Experimental results

compound	unit cell volume (measured) [Å³]
TaH6C2Cl3O2 (P-1, Z = 4, 100 K, diffraction)	761
CaRuO3 (Pnma, 20 atoms per cell, powder, X-ray diffraction)	227
C4H7O2N3S (P2/c, Z = 4, 200 K, diffraction)	648.5
Li2BaSn (Pmmn, Z = 2, 295 K, X-ray diffraction)	224.9
Ni3(PbSe)2 (R-3m, hexagonal axes, 21 atoms per cell)	390.3
RbSm2Ag3Se5 (Cmcm, 44 atoms per cell, 153 K, diffraction)	1147
KO2 (C11a type, tetragonal, I4/mmm, 6 atoms per cell)	109.4
Cr2O3 (corundum, R-3c, hexagonal axes, 30 atoms per cell)	286.8
NaPrTiO4 (P4/nmm, 14 atoms per cell)	183.8
Fe3Sn2 (R-3m, hexagonal axes, 30 atoms per cell)	489
NaC2O3N4H9S (P-1, Z = 2, 296 K, diffraction)	416.7
Sb2Te2Se (tetradymite type, R-3m, hexagonal axes, Z = 3)	454.7
Pu2Pt3Si5 (orthorhombic U2Co3Si5-type, Ibam, 40 atoms per cell, single crystal, single-crystal X-ray diffraction)	683
Cs2SiF6 (K2PtCl6 type, Fm-3m, Z = 4)	697.9
CuCo2S4 (carrollite, Fd-3m, 56 atoms per cell, powder)	851.4
Hg2C2N2O (Pnma, 28 atoms per cell, diffraction)	523.4